Computed values

PET-OMat-S (machine-learned potential) gives tetragonal Pd3Cd2 (I4/mmm) a bulk modulus B0 of 120 GPa.
PET-OMat-S (machine-learned potential) gives trigonal InGa3Sb2As2 (P3m1) a bulk modulus B0 of 48 GPa.
PET-OMAD-S (machine-learned potential) gives PtPd (Pmmn) a bulk modulus B0 of 237 GPa.
DFT (PBEsol) predicts that hexagonal V2CTe (P6_3/mmc) has a bulk modulus B0 of 164 GPa.
r²SCAN+rVV10 predicts that tetragonal Cu2ZnAlTe4 (I-42m) has a bulk modulus B0 of 58 GPa.
r2SCAN meta-GGA predicts that K6PbSe4 (P63mc) has a bulk modulus B0 of 17 GPa.
r²SCAN+rVV10 gives tetragonal Cs2SbCl6 (I4_1/amd) a bulk modulus B0 of 14 GPa.
r2SCAN meta-GGA predicts that tetragonal NaCd2GaS4 (I-42m) has a bulk modulus B0 of 51 GPa.
r2SCAN meta-GGA gives rhombohedral tungsten sesquioxide (R-3c) a bulk modulus B0 of 317 GPa.
r2SCAN meta-GGA predicts that cubic ordered W0.75Mo0.25 (Fm-3m) has a bulk modulus B0 of 309 GPa.
In the lab, AlO(OH) (Pmn21) shows a bulk modulus of 152 GPa (powder, static compression). DFT (PBEsol) predicts that rhombohedral aluminium oxide hydroxide (R3m) has a bulk modulus B0 of 135 GPa.
r2SCAN meta-GGA gives Sc2TiB5 (Cmcm) a bulk modulus B0 of 202 GPa.